* NaTb(SO4)2·H2O(11-20) slab [#152], outermost layer 3 O, subsurface O2H2, from the bulk band edges: r²SCAN (remark: 4f levels left out) surface IP 8.23 eV
* NaSbS2 [C2/c]: DFT-LDA heat of formation -0.89 eV per atom
* TaNd4N5 [#12]: r2SCAN, from the optical spectrum intraband plasma frequency 4.19 eV
* LaYBi2 [R-3m]: HSE12 D(E) averaged from about 0.2 eV below to about 0.2 eV above E_F 0.080 states/eV per atom, Hill shear modulus 33.31 GPa, isotropic Young's modulus in the Voigt–Reuss–Hill (VRH) scheme 83.25 GPa, C11 97.94 GPa, C12 28.71 GPa, C13 40.17 GPa
* Sc8As3PS4 [R-3m]: r²SCAN elastic stiffness C11 182 GPa, elastic stiffness C12 48.9 GPa, elastic stiffness C13 61.5 GPa, elastic stiffness C33 165 GPa, elastic stiffness C44 80.8 GPa, elastic stiffness C14 -18.2 GPa
* MoSiC2 [#160]: r²SCAN ρ_calc 5.94 g cm⁻³, ΔE vs. competing phases 376 meV atom⁻¹, E_coh 6.23 eV per atom
* CoFeHf2 [#123]: r²SCAN imaginary part of the interband dielectric function at 3 eV 18, imaginary part of the interband dielectric function at 5 eV 11
* cadmoselite (cadmium selenide): r2SCAN+rVV10 vibrational Helmholtz energy A_vib at 50 K 21 meV atom⁻¹, vibrational Helmholtz energy A_vib at 100 K 14 meV atom⁻¹, vibrational Helmholtz energy A_vib at 200 K -14 meV atom⁻¹, vibrational Helmholtz energy A_vib at 298 K -54 meV atom⁻¹, vibrational Helmholtz energy A_vib at 600 K -218 meV atom⁻¹, vibrational Helmholtz energy A_vib at 1000 K -497 meV atom⁻¹
* InP (indium phosphide), temperature: 300, grain: 20: r2SCAN+rVV10 lattice thermal conductivity κ_L in the c direction at 300 K from the phonon BTE with the r2SCAN functional 70.73 W/(m K) [observed: thermal conductivity 68 W/(m K) (300 K, handbook value)]
* Ni3Sn2 [R-3m], (10-11) surface, 13.2 Å film: r2SCAN+rVV10 (remark: doubtful: it includes the strain energy of another functional's geometry) specific surface energy 1.47 J m-2
* Co3Ca2O8(010) slab [#2], outermost layer O, subsurface O and Ca, from the bulk band edges: r2SCAN+U surface electron affinity (EA) 4.19 eV
* V2SiSb3 [#115], keeping the Ti2SiSb3 lattice: PBEsol+DMFT largest paramagnetic-state d-shell local moment at long times 0.658 μB, highest instantaneous on-site magnetic moment of the d electrons 2.053 μB, quasiparticle mass enhancement 1.502
* beta-Si3N4 [P63/m], Hf on Si's site next to Hf on Si's site: PBE0 (remark: some electrons of Hf_Si–Hf_Si(-3) may be the host's own; some electrons of Hf_Si(-2) may be the host's own) association energy for Hf_Si^{2-} + Hf_Si^{-} → (Hf_Si-Hf_Si)^{3-} (positive means attraction) -0.04 eV
* Ga3Sc2Si2 [#12]: r²SCAN Fermi-level density of states 0.27 per eV per atom
* Ba2CaGa3Sn4 [P-4m2]: r²SCAN volume-normalized absorption cross section of a small nanosphere in water (400–700 nm) 15 μm²/μm³, volume-normalized absorption cross section of a small nanosphere in water (700–1350 nm) 6.2 μm²/μm³
* crystalline Mo3Zr–Al2O3 interface, with 7 O/nm² at the interface: r2SCAN with HSE06 band edges (remark: a learned potential made the glass; doubtful) hole Schottky barrier 4.061 eV